Calculated properties

rock-salt lanthanum monotelluride by PBEsol with the coupling to phonons => linear specific heat coefficient 5.08 mJ/(mol K²); vs experiment: Sommerfeld coefficient = 5.24 mJ/(mol K²) (NaCl type, separated from specific heat at medium temperatures)
Ir₂Si₂Y (space group I4/mmm) by PBEsol with the coupling to phonons => linear specific heat coefficient 6.41 mJ/(mol K²); vs experiment: Ir2Si2Y (P4/nmm): Sommerfeld coefficient = 8 mJ/(mol K²) (from the heat capacity, on a polycrystal)
L12 Ga₃Lu by PBEsol with the coupling to phonons => linear specific heat coefficient 6.37 mJ/(mol K²); vs experiment: Sommerfeld coefficient = 8.52 mJ/(mol K²) (below 8 K, from the heat capacity, on a single crystal)
C16 NiZr₂ (space group I4/mcm) by PBEsol with the coupling to phonons => linear specific heat coefficient 15.02 mJ/(mol K²); vs experiment: Sommerfeld coefficient = 18 mJ/(mol K²) (at a low temperature, by calorimetry)
NbO (space group Pm-3m) by PBEsol with the coupling to phonons => linear specific heat coefficient 2.66 mJ/(mol K²); vs experiment: Sommerfeld coefficient = 2.48 mJ/(mol K²) (ordered defect NaCl)
cubic Laves phase LaRh₂ by PBEsol with the coupling to phonons => linear specific heat coefficient 3.95 mJ/(mol K²); vs experiment: Sommerfeld coefficient = 6.39 mJ/(mol K²)
CoTe₂ (cobalt ditelluride) (space group P3̄m1) by PBEsol with the coupling to phonons => linear specific heat coefficient 5.01 mJ/(mol K²); vs experiment: CoTe2 (Pnnm): Sommerfeld coefficient = 12.45 mJ/(mol K²) (below 7 K, from the heat capacity, on a single crystal)